Calculated properties

r²SCAN+U gives inverse spinel NiFe2O4 [Imma] a volume of 10.4 Å³/atom.
SCAN+rVV10 predicts that La<sub>2</sub>ZnAl<sub>3</sub> [No. 166] has a volume of 21.6 Å³/atom.
Measurements on unstrained CdSe (P63mc) find a volume of 28.05 Å³/atom (diffraction). r2SCAN gives zinc-blende cadmium selenide [No. 216] (+2.4% (110) biaxial strain) a volume of 29.6 Å³/atom.
r2SCAN predicts that Mg2In [Immm] has a volume of 22.6 Å³/atom.
r2SCAN gives Mn<sub>2</sub>TiSe<sub>4</sub> [No. 8] a volume of 21.1 Å³/atom.
r2SCAN gives YNiRu<sub>2</sub>B [No. 123] a volume of 13.9 Å³/atom.
PET-MAD-S 1.6 (machine-learned potential) predicts that Ba2MgCdAs4 [I-4m2] has a volume of 27.0 Å³/atom.
optPBE-vdW predicts that CaIr<sub>2</sub>SiGe [No. 107] has a volume of 17.8 Å³/atom.
PBEsol gives Hf<sub>4</sub>WIn<sub>3</sub> [No. 123] a volume of 20.4 Å³/atom.
r²SCAN+rVV10 predicts that NaScAt4 [P2/m] has a volume of 39.3 Å³/atom.
PET-OMat-S (machine-learned potential) gives Co<sub>3</sub>PdNi<sub>4</sub> [No. 12] (under an applied pressure of 2.5 GPa) a volume of 11.3 Å³/atom.
When unstrained Ru2B3 (P63/mmc) is measured, the volume is 9.36 Å³/atom (diffraction). PBEsol gives Ru<sub>2</sub>B<sub>3</sub> [No. 194] (+1% (11-20) biaxial strain) a volume of 9.3 Å³/atom.
r2SCAN predicts that Ag<sub>4</sub>Au [No. 12] has a volume of 17.3 Å³/atom.
In the lab, PrCrO3 (Pm-3m) shows a volume of 11.77 Å³/atom (diffraction). r²SCAN+U gives perovskite praseodymium chromite a volume of 11.7 Å³/atom.
r2SCAN predicts that Mg<sub>3</sub>TaO<sub>5</sub> [No. 119] has a volume of 11.7 Å³/atom.
r2SCAN gives Al<sub>14</sub>O<sub>20</sub>(O<sub>2</sub>) [No. 12] (spin-paired calculation) a volume of 10.2 Å³/atom.
r2SCAN gives Ti3AlN [Pm-3m] a volume of 13.9 Å³/atom.
HSE06 gives Ti<sub>4</sub>RhPd [No. 123] a volume of 15.5 Å³/atom.
Measurements on CaPtO3 (Cmcm) find a volume of 11.40 Å³/atom (diffraction). r²SCAN+rVV10 gives CaPtO3 [Cmcm] a volume of 11.3 Å³/atom.
r2SCAN predicts that Ag<sub>4</sub>Au<sub>5</sub>Zn [No. 10] (-0.5% [100] uniaxial strain) has a volume of 17.1 Å³/atom.
r2SCAN gives CdMo<sub>6</sub>S<sub>8</sub> [No. 148] a volume of 18.5 Å³/atom.
SevenNet-0 (machine-learned potential) predicts that Ti<sub>3</sub>Mo<sub>2</sub> [No. 166] has a volume of 16.1 Å³/atom.
r2SCAN gives GaB3Sb2As2 [Cm] (-1% uniaxial strain along [010]) a volume of 17.9 Å³/atom.
r²SCAN+rVV10 predicts that PbCdGe<sub>2</sub>Cl<sub>8</sub> [No. 2] has a volume of 27.5 Å³/atom.
r2SCAN gives RhNi<sub>2</sub>Cu<sub>2</sub>Al<sub>5</sub> [No. 99] (-0.5% (001) biaxial strain) a volume of 12.5 Å³/atom.
r2SCAN predicts that HfSi2C3 [Imm2] has a volume of 12.0 Å³/atom.
r²SCAN+rVV10 predicts that C<sub>14</sub>H<sub>13</sub>BrO<sub>4</sub> [No. 2] has a volume of 9.8 Å³/atom.
r2SCAN predicts that La<sub>2</sub>ThScNi<sub>4</sub> [No. 6] has a volume of 20.6 Å³/atom.
r2SCAN predicts that the random-alloy phase of Cu<sub>2</sub>SiSe<sub>0.312</sub>S<sub>2.688</sub> [No. 9] has a volume of 17.7 Å³/atom.
PBEsol gives Sc<sub>2</sub>HfTe<sub>4</sub> [No. 65] a volume of 26.7 Å³/atom.
When SrAl2O4 (P21) is measured, the volume is 13.71 Å³/atom (diffraction). r2SCAN predicts that SrAl2O4 [P21] has a volume of 13.7 Å³/atom.
PBEsol predicts that HfZrIn [No. 129] (-1.2% (110) biaxial strain) has a volume of 22.0 Å³/atom.